| Compound | Space group | Case | Functional | Remark | Result | measured |
|---|---|---|---|---|---|---|
| Sn2Mn3S2 | R-3m | - | r²SCAN | - | NN Mn–S separation 2.30 Å; NN Mn–Sn separation 2.82 Å; NN Sn–S separation 2.94 Å | - |
| Sn2CaBa2N2 | P21/m | - | r²SCAN | - | intraband plasma energy at the r2SCAN level 2.13 eV; r2SCAN square-wire resistivity ρ (w = 8 nm, T = 300 K) 25.8 μΩ·cm; phonon-limited resistivity at 77 K from the Ziman formula (r2SCAN) 10.10 μΩ·cm; r2SCAN Drude scattering time τ at 300 K 19.3 fs; temperature coefficient of the phonon-limited resistivity at 300 K in r2SCAN 0.371 % per K; electrical resistivity anisotropy ratio (max/min) 46.01 | - |
| CsNa2MoF6 | P21/c | - | r2SCAN+U | - | DOS effective mass m_d* of the conduction band 0.36 m_e; conduction-band effective DOS at 300 K 5.5e+18 per cm³; energy offset of the next same-spin conduction band 1.05 eV; E_CBM(opposite spin) − E_CBM 0.10 eV; hole effective mass 41 m_e; effective hole mass for density of states calculations 15 m_e | - |
| Mg3CaGeN4 | Cm | V_Ca center | r2SCAN with HSE06 band edges | - | 0–0 transition energy for electron capture starting from charge state -1 1.06 eV; Franck–Condon shift for electron capture at charge -1 0.45 eV; mean energy of the phonons coupled to electron capture by a center of charge -1 58 meV; lower limit on the Huang–Rhys factor for electron capture by a center of charge -1 7.6; classical barrier for nonradiative electron capture in the -1 charge state 0.21 eV; PL peak position for radiative electron capture by the -1 charge state 0.62 eV | - |
| CdAl4As4Se | R3m | interstitial H | HSE06 | - | E(−1/+1) - E_VBM 1.19 eV; E_CBM - E(−1/+1) 1.05 eV | - |
| AgYSrSe3 | Cmcm | - | r2SCAN+rVV10 | - | rigidity modulus 18.6 GPa; modulus of elasticity in tension 49.9 GPa; Poisson's ratio 0.34; density ρ 5.71 g/cm^3; incompressibility K 51.7 GPa; universal anisotropic index 7.0 | - |
| C3H9F6N3O2V2 | P2221 | neutral v_H center, 4e site (0.31, 0.12, 0.34), under H-rich conditions | r2SCAN+U+rVV10 | - | ΔM_net 1 μB | - |
| In2Al4O9 | P-3c1 | - | GW (G0W0 from r2SCAN) | - | calculated band-gap energy 6.10 eV | - |
| Ga3PdBa2 | Pmm2 | - | r²SCAN | - | Ga–Ga nearest-neighbor distance 2.54 Å; NN Pd–Ga separation 2.57 Å; NN Ba–Ga separation 3.53 Å; NN Ba–Pd separation 3.53 Å | - |
| Pt3Se | Cmcm | at p = 8 GPa | r²SCAN | - | lattice parameter a 8.771 Å; b 5.286 Å; unit-cell edge length c 5.546 Å; density ρ 17.16 g/cm^3; mean distance to the closest neighbouring atom 2.502 Å; minimum first-shell distance around Se 2.468 Å | - |
| GeP3 | R-3m | - | r2SCAN+SOC | The undoped crystal's own electrons and holes change the coefficient by 10 μV/K or more up to 10²¹ per cm³ at 300 K, up to 10²¹ at 600 K and up to 10²¹ at 900 K, and the second set's often at heavier doping and lower temperature too. Those values hang on the overlap, and on giving electrons and holes the same relaxation time. r2SCAN can close a real gap. HSE06 gives these bands no gap | thermopower of the undoped material at 300 K assuming DOS-proportional scattering 6 uV/K; thermopower of the undoped material at 600 K assuming DOS-proportional scattering 11 uV/K; thermopower of the undoped material at 900 K assuming DOS-proportional scattering 14 uV/K | - |
| KRb5Br6 | C2/m | - | r2SCAN+rVV10 shifted to the HSE06 gap | - | E_onset (direct absorption, α = 1/μm) 5.56 eV; calculated offset of the absorption onset above the band gap 0.01 eV; E_onset (direct absorption, α = 10/μm) 6.33 eV; direct contribution to the absorption coefficient at 589 nm 0.00 per μm; ideal solar conversion efficiency of a 0.5 micron thick PV cell without phonon-assisted absorption 0.0 % | - |
| Sn2Nb3Ta3 | Amm2 | - | Eliashberg theory (on r2SCAN's linear response, with PBEsol's spin-orbit correction) | - | Sommerfeld constant from r2SCAN with any spin-orbit coupling correction included 22.97 mJ/(mol K²); T_c (anisotropic Eliashberg, r2SCAN, any SOC correction included) 2.8 K; electron-phonon mass enhancement parameter λ 0.62; superconducting critical temperature T_c (isotropic Migdal–Eliashberg, r2SCAN, with any spin–orbit coupling correction) 2.3 K; superconducting gap variation across the Fermi surface (r2SCAN, SOC-corrected where applicable) 50 %; clean-limit London penetration depth (r2SCAN, with any spin-orbit correction) 92 nm | - |
| zinc diarsenide (ZnAs2) | P21/c | - | r²SCAN | - | lattice parameter a 9.274 Å; b 7.690 Å; unit-cell edge length c 8.015 Å; lattice angle β 102.48 degrees | a = 9.287, b = 7.691, c = 8.01 Å (X-ray diffraction, on the paper's own axes) |
| ZnMg2N2 | I4/mmm | (001) surface, terminated by Mg over N, from the bulk band edges | HSE06 | - | VBM depth below vacuum 3.47 eV | - |
| PdCd2Cl8 | C2/m | - | r2SCAN+rVV10 | - | electron effective mass m* 9.60 m_e | - |
| ZnBi2Cs2S5 | Pnma | - | r2SCAN+rVV10 | - | electron effective mass along c 0.23 m_e; m_e*[010] 0.78 m_e; effective electron mass in the a direction 48 m_e | - |
| VSrF6 | R-3m | in the unit cell of BaVF6 | GGA-PBEsol | - | minimum optical phonon frequency ω_min at the Γ point (imaginary modes negative) -43.78 cm⁻¹ | - |
| Rb2Hg2PdCl8 | C2/m | - | r2SCAN+rVV10 | - | 44 component of the elastic stiffness tensor in Voigt notation 6.0 GPa; 55 component of the elastic stiffness tensor in Voigt notation 10.1 GPa; 66 component of the elastic stiffness tensor in Voigt notation 9.0 GPa; 15 component of the elastic stiffness tensor in Voigt notation 4.3 GPa; 25 component of the elastic stiffness tensor in Voigt notation 1.3 GPa; 35 component of the elastic stiffness tensor in Voigt notation -0.8 GPa | - |
| NaH3SSe | C2/m | - | HSE06 | - | calculated band-gap energy 4.07 eV | - |
| ReMo2S5Te | Cm | Sb_Te center, 1 in every 4 substituted | rev-vdW-DF2 | - | mean density of states in a window of roughly ±0.4 eV centred on E_F 0.287 states/eV per atom | - |
| ZrB2 on diamond(001) | - | - | r²SCAN | - | interface energy per unit area 4.69 J m⁻² | - |
| aluminum-nitrogen glass (50 at.% Al and 50 at.% N) | - | Co_i center | HSE06 | this method missed its lab check in oxides; a learned potential made the glass | trap level σ over sites (vertical transition +3 → +2, energies from E_v) 0.31 eV; trap level σ over sites (vertical transition +2 → +1, energies from E_v) 0.50 eV; trap level σ over sites (vertical transition +1 → +2, energies from E_v) 0.33 eV; trap level σ over sites (vertical transition 0 → +1, energies from E_v) 0.39 eV | - |
| InScAg2O4 | P-3m1 | Zr_Sc center, equilibrated with the crystal's decomposition phases | r2SCAN with HSE06 band edges | further charges may be stable | E_f(q = +1, E_F = E_VBM) -0.68 eV; E_f(q = 0, E_F = E_VBM) 1.45 eV | - |
| WY3B7 | Cmcm | - | r2SCAN+SOC | The undoped crystal's own electrons and holes change the coefficient by 10 μV/K or more up to 10²¹ per cm³ at 300 K, up to 10²¹ at 600 K and up to 10²¹ at 900 K, and the second set's often at heavier doping and lower temperature too. Those values, of which some even have their sign reversed, hang on the overlap, and on giving electrons and holes the same relaxation time. r2SCAN can close a real gap. HSE06 gives these bands no gap | thermoelectric power of the undoped crystal at 300 K -19 uV/K; thermoelectric power of the undoped crystal at 600 K -7 uV/K; thermoelectric power of the undoped crystal at 900 K -6 uV/K | - |
| Ga2SbAs | I-42d | - | phonons at Γ and the response to a field (r2SCAN+rVV10) | - | static dielectric constant ε_s (AMSET input) 15.1; effective polar-optical-phonon (POP) energy 32 meV | - |
| CrNaCs2I6 | P-3m1 | - | r2SCAN+U+rVV10 | - | volume 40.6 Å³/atom | - |
| PtRhCr2 | Pmm2 | - | r²SCAN | - | DOS at E_F 0.74 per eV per atom | - |
| Sc2BiSe | R3m | - | r²SCAN | metallic, and in good metals electrons carry most of the heat | Pugh's ratio B/G 1.68; longitudinal wave velocity 4.40 km s⁻¹; transverse elastic wave velocity v_t 2.54 km s⁻¹; average speed of sound 2.82 km s⁻¹; Debye characteristic temperature 292 K; κ_min 0.64 W/(m K) | - |
| Ga3ZnLa4 | I4/mmm | - | r²SCAN | - | L* 83; CIE 1976 a* coordinate -4; CIELAB b* 0.00; metric chroma C*_ab 4 | - |
| PtV8 | I4/mmm | (101) surface, film thickness 5.7 Å | HSE06 | - | calculated band-gap energy 0.00 eV | - |
| Al2Au2Se3S | C2 | - | r²SCAN | - | electron effective mass m* 0.39 m_e | - |